| Formula | Symmetry | System | Functional | Remark | Result | expt. |
|---|---|---|---|---|---|---|
| Mg6RhPt5 | Cmmm | -1.5% uniaxial strain along [010] | r²SCAN | - | maximum distance from Mg to its first-shell neighbors 3.366 Å; mean ε_trans 0.709 % | - |
| Zr2SSe3 | P-1, #2 | lattice fixed to that of Sn2SSe3 | HSE06+D3(BJ) | - | calculated min. direct gap 1.159 eV | - |
| Ag6GeO4(SO4) | I41/amd, #141 | mobile electrons | HSE06 + spin-orbit coupling | - | Seebeck coefficient (1e+18 cm⁻³ doping, 300 K) -429 uV/K; Seebeck coefficient (1e+19 cm⁻³ doping, 300 K) -236 uV/K; Seebeck coefficient (1e+20 cm⁻³ doping, 300 K) -79 uV/K | - |
| Be2Si2As3P | C2, #5 | mobile electrons | HSE06 + spin-orbit coupling | - | Seebeck coefficient (1e+18 cm⁻³ doping, 300 K) -430 uV/K; Seebeck coefficient (1e+19 cm⁻³ doping, 300 K) -244 uV/K; Seebeck coefficient (1e+20 cm⁻³ doping, 300 K) -106 uV/K; Seebeck coefficient (1e+21 cm⁻³ doping, 300 K) -36 uV/K | - |
| Ba2Cu(BO3)2 | C2/m | - | r²SCAN | - | elastic tensor component C11 70.4 GPa; elastic tensor component C12 56.3 GPa; elastic tensor component C13 42.2 GPa; elastic tensor component C22 278 GPa; elastic tensor component C23 63.6 GPa; elastic tensor component C33 131 GPa | - |
| Cs2TcI2Br4 | I4/mmm, #139 | - | r²SCAN+rVV10 | - | AFM ordering temperature (TN) 32 K; T_MFA 43 K; Curie–Weiss θ -58 K; magnon bandwidth W 8.7 meV; maximum spin-wave velocity 7.0 km/s; slowest magnon speed 4.4 km/s | - |
| BaAu3Al4 | P4/mmm, #123 | - | r²SCAN | - | elastic tensor component C11 142 GPa; elastic tensor component C12 32.3 GPa; elastic tensor component C13 57.3 GPa; elastic tensor component C33 102 GPa; elastic tensor component C44 39.5 GPa; elastic tensor component C66 21.1 GPa | - |
| Fm-3m NaCl (100)/P4/nmm SmSF (001) interface | - | - | r²SCAN+rVV10 with HSE06 band edges | 4f levels left out | hole barrier from NaCl into SmSF -2.09 eV; electron barrier from SmSF into NaCl 2.55 eV | - |
| HfPd6Te | P4/mmm, #123 | - | r²SCAN | - | reflectance at a wavelength of 450 nm 52 %; reflectance at a wavelength of 550 nm 51 %; reflectance at a wavelength of 633 nm 49 %; reflectance at a wavelength of 650 nm 48 % | - |
| Ca2SnO2S2 | C2/m, #12 | for T = 600 K | r²SCAN | - | lattice contribution to the thermal conductivity 1.9 W m-1 K-1; isotopically pure lattice thermal conductivity 1.9 W m-1 K-1; lattice thermal conductivity at a grain size of 100 nm 1.6 W m-1 K-1; thermal diffusivity of the lattice 0.86 mm²/s; isochoric volumetric heat capacity 2.19 MJ/(m³ K); heat-capacity-weighted anharmonic phonon linewidth as a percentage of frequency 6.4 | - |
| RhPdP(100) surface | Pnma, #62 | Pd-terminated, with Rh beneath | r²SCAN | - | direction-averaged surface stress (tensile positive) 1.6 N/m | - |
| K2OsO4 | I4/mmm | (001) surface | RPBE | on (001), next to K and O | activation barrier Ea for dissociating gaseous H2 on the surface, calculated with the RPBE functional 1.36 eV; RPBE energy of the H2 dissociation transition state relative to the gas-phase molecule and clean surface 1.36 eV | - |
| CaLa2Ni4In2 | C2/m, #12 | - | r²SCAN | - | EFG Vzz (Ca) -2.88 ×10²¹ V/m²; Ca-site field-gradient asymmetry parameter 0.20; Ca NQCC (absolute value) 2.84 MHz; highest Ca NQR frequency 0.607 MHz; EFG Vzz (La) 6.56 ×10²¹ V/m²; La-site field-gradient asymmetry parameter 0.00 | - |
| Fe3CoAs4 | Pm, #6 | - | r²SCAN | - | volume per atom 14 Å³/atom | - |
| ZnMnGeO4 | Pnma, #62 | - | r²SCAN+U | - | ∂Pa/∂T at constant strain at 300 K 3.9 MPa/K; temperature derivative of thermal pressure in the b direction at 300 K 3.6 MPa/K; thermal pressure coefficient along the c axis at 300 K 3.8 MPa/K | - |
| BaGa2O4 | Ama2, #40 | mobile electrons | r²SCAN + spin-orbit coupling | - | Seebeck coefficient (1e+18 cm⁻³ doping, 900 K) -517 uV/K; Seebeck coefficient (1e+19 cm⁻³ doping, 900 K) -320 uV/K; Seebeck coefficient (1e+20 cm⁻³ doping, 900 K) -142 uV/K | - |
| Ag2CdSiS4 | I-42m, #121 | - | HSE06+D3 | - | volume per atom 22 Å³/atom | - |
| BaCaPdZn | R3m, #160 | - | r²SCAN+rVV10 | - | Fermi-level DOS projected onto Ba 5d orbitals (per eV per Ba atom) 0.77; Fermi-level DOS projected onto Ca 3d orbitals (per eV per Ca atom) 0.43; Fermi-level DOS projected onto Pd 4d orbitals (per eV per Pd atom) 0.10; Fermi-level DOS projected onto Zn 3d orbitals (per eV per Zn atom) 0.005 | - |
| Sr3InAlSn2 | Imm2, #44 | 119Sn nuclear gamma resonance (NGR) spectrum | r²SCAN | - | average Mössbauer isomer shift (IS) referenced to CaSnO3 or SnO2 1.87 mm/s | - |
| Zn2SiO4 | I-42m, #121 | for T = 300 K | r²SCAN | - | κL along a in a single 100 nm grain 7.9 W m-1 K-1; κL ∥ b (within one 100 nm grain) 7.9 W m-1 K-1; intragranular κ_lat along the c axis (grain size 100 nm) 10 W m-1 K-1 | - |
| Ta2FeZn | P4/mmm, #123 | - | AM05 | - | N(E) within ~0.2 eV of EF 0.807 states/eV per atom; average Fermi velocity 3.108 10⁵ m/s | - |
| ScPO4 | P21/c, #14 | - | GW (G₀W₀@HSE06) | - | calculated energy gap 5.9 eV | ScPO4 (I41/amd): band gap = 7.2 eV |
| film of I4/mcm Nb5Si3 (101) on Cmcm Ta3N5 (001) | - | - | r²SCAN+rVV10 | this method failed a lab check: work of separation | work of separation 3.26 J/m2 | - |
| TlMgAlCl6 | P312, #149 | - | HSE | - | lowest optical phonon frequency at Γ (imaginary shown as negative) 38.82 cm⁻¹ | - |
| Ca2SbH | P4/nmm, #129 | - | GGA-PBEsol | - | lowest optical phonon frequency at Γ (imaginary shown as negative) 70.24 cm⁻¹ | - |
| zincblende HgS | - | uniaxial strain ∥ [001]: +0.5% | r²SCAN | - | volume per atom 26 Å³/atom | unstrained HgS (F-43m): volume = 25.05 Å³/atom (diffraction) |
| SrCuO6I | P312, #149 | - | r²SCAN+D4 | - | electron effective mass 2.35 m₀ | - |
| HgIn2Te2Se2 | P1, #1 | - | r²SCAN+rVV10 shifted to the HSE06 gap | - | refractive index n at 40° from [100] (λ = 589 nm) 3.31; index of refraction at 43° to the b-axis for a wavelength of 589 nm 3.35; n (λ = 589 nm, E at 17° to c) 3.59 | - |
| AuNpI5 | C2/c, #15 | - | r²SCAN+rVV10 | - | cohesive energy 3.03 eV per atom; density 6.11 g cm⁻³; E_form (SOC) -0.729 eV per atom | - |
| KBiCuCl6 | C2 | - | r²SCAN+rVV10 | - | E_f -1.3 eV per atom | - |
| CdNi2F6 | P42/mnm, #136 | - | r²SCAN+U shifted to the HSE06 gap | - | n(E ⊥ c) at 589 nm 1.56; refractive index for 589 nm light polarised parallel to the c-axis 1.58 | - |
| gamma-TaNO | - | (100) plane strained biaxially by +2.4%, remaining dimensions unchanged | PET-OMAD-S (machine-learned potential) | - | E_strain 24.55 meV atom⁻¹; ⟨σ∥⟩ (tension positive) 11.59 GPa | - |